{"formula": "amorphous Co–Fe–P (51 at.% Co, 29 at.% Fe and 20 at.% P)", "xc": "r2SCAN", "remark": "a learned potential made the glass; this method failed its lab check", "phonon contribution to the thermal conductivity at room temperature [W/mK]": 0.88}
{"formula": "half-Heusler TaCoSn", "case": "Ta vacancy, in the growth that favours it most", "xc": "r2SCAN with HSE06 band edges", "formation energy at the VBM for charge state -1 [eV]": 3.82, "formation energy at the VBM for charge state -2 [eV]": 4.69, "formation energy at the VBM for charge state -3 [eV]": 5.97}
{"formula": "magnetite (Fe3O4)", "xc": "r2SCAN+D3", "remark": "D3 may have made this false", "m_spin(Fe) [Bohr magnetons]": 3.61, "experiment": "ordered moment 3.82 μB (single crystal, for Fe, 298 K, A (tetrahedral) site, 1.2% Ti, room temperature uncertain)"}
{"formula": "tetragonal Au1 C1 Rh1 Y2", "sg": "P4/mmm", "xc": "r2SCAN", "Drude plasma energy ħΩ_p [eV]": 3.83, "root-mean-square Fermi velocity [×10⁵ m/s]": 6.44, "product of electrical resistivity ρ and carrier mean free path λ [×10⁻¹⁶ Ω m²]": 22.2, "lowest free-carrier plasma energy [eV]": 3.60, "maximum Drude plasma frequency [eV]": 3.94, "ρλ product along the best axis [×10⁻¹⁶ Ω m²]": 21.8}
{"formula": "IrSnS", "sg": "P21/c", "xc": "PBEsol", "remark": "doubtful", "harmonic mean of the directional hole effective masses [m₀]": 0.360}
{"formula": "monoclinic Cu2 Ge4 Sr3", "sg": "C2/m", "xc": "r2SCAN", "real part of the dielectric function at 633 nm": 7.0, "ε″(633 nm)": 13}
{"formula": "pyrochlore Y2Ge2O7", "xc": "r2SCAN", "K_0 [GPa]": 216}
{"formula": "monoclinic Ag3 Au2 Sr2", "sg": "C2/m", "xc": "r2SCAN", "C11 [GPa]": 93.1, "C12 [GPa]": 43.1, "C13 [GPa]": 37.7, "C22 [GPa]": 87.5, "C23 [GPa]": 53.7, "C33 [GPa]": 85.5}
{"formula": "monoclinic Mn2 Nb1 Te4", "sg": "C2/m", "xc": "PBEsol", "ΔE_f [eV/atom]": -0.19}
{"formula": "tetragonal Ga1 Hf1 Pd1 Ru1", "sg": "I-4m2", "xc": "r2SCAN", "average Hf Bader charge [e]": 1.68, "average Ru Bader charge [e]": -0.99, "average Pd Bader charge [e]": -0.89, "average Ga Bader charge [e]": 0.20}
{"formula": "monoclinic Ag2 Ba1 S2 Se2 Si1", "sg": "C2", "xc": "r2SCAN+rVV10", "calculated E_gap [eV]": 1.00}
{"formula": "BaAgScS3", "sg": "P21/m", "xc": "r2SCAN", "K_0 [GPa]": 55}
{"formula": "Heusler Ni2TiIn", "xc": "optB88-vdW", "m_spin(Ni) [Bohr magnetons]": 0.00, "m_spin(Ti) [Bohr magnetons]": 0.00}
{"formula": "SrMgPt", "sg": "Pnma", "xc": "r2SCAN", "K_0 [GPa]": 57}
{"formula": "TlBa3US6", "sg": "R-3c", "xc": "r2SCAN+rVV10", "rms atomic displacement of thallium per Cartesian direction at 0 K [Å]": 0.045, "rms atomic displacement of barium per Cartesian direction at 0 K [Å]": 0.041, "rms atomic displacement of uranium per Cartesian direction at 0 K [Å]": 0.030, "rms atomic displacement of sulfur per Cartesian direction at 0 K [Å]": 0.057}
{"formula": "MgSn2Bi2", "sg": "Cmc21", "case": "on the lattice of MgSn2Sb2", "xc": "optB88-vdW", "near-Fermi-level density of states (DOS, window half-width ≈ 0.2 eV) [states/eV per atom]": 0.323}
{"formula": "rhombohedral Al4C3", "sg": "R-3m", "xc": "r2SCAN", "S11 + S12 at 0 K [1/TPa]": 2.28, "compliance coefficient S13 (0 K) [1/TPa]": -0.32, "compliance coefficient S33 (0 K) [1/TPa]": 2.74}
{"formula": "Sr2CrO4", "sg": "P21/c", "xc": "HSE06", "calculated minimum direct band gap [eV]": 3.69, "experiment": "Sr2CrO4 (I4/mmm): band gap 0.3 eV (film, in-plane optical conductivity)"}
{"formula": "cubic Cu3B7O13Br", "xc": "HSE06", "calculated minimum direct band gap [eV]": 3.16}
{"formula": "Pb3Al2F12", "sg": "P21/c", "xc": "r2SCAN", "electron effective mass m* [m₀]": 1.40}
{"formula": "rhombohedral K3Na8Fe(NO3)2(SO4)6·6H2O", "sg": "R-3", "xc": "r2SCAN+U+rVV10 and HSE06", "optical permittivity ε_opt": 2.20, "phonon contribution to the static permittivity": 2.87, "index of refraction": 1.48, "refractive index anisotropy (Δn)": 0.049, "reflectance in the transparent region below the gap": 0.038, "electronic polarisability [Å³ per formula unit]": 56.4, "experiment": "refractive index 1.449 (ungemachite, at 589 nm, along c)"}
{"formula": "monoclinic I1 Li1 O4", "sg": "P21/c", "xc": "r2SCAN", "K_0 [GPa]": 29}
{"formula": "ζ′-Ag2Ga", "xc": "r2SCAN+rVV10", "net magnetization [μ_B/atom]": 0.00}
{"formula": "monoclinic Ca2 Fe2 Li1 N3", "sg": "C2/c", "xc": "r2SCAN shifted to the HSE06 gap", "calculated offset of the absorption onset above the band gap [eV]": 0.27, "direct absorption onset at α = 10 μm⁻¹ [eV]": 2.13, "α_direct at λ = 589 nm [per μm]": 9.3, "ideal solar conversion efficiency of a 0.5 micron thick PV cell without phonon-assisted absorption [%]": 23.4}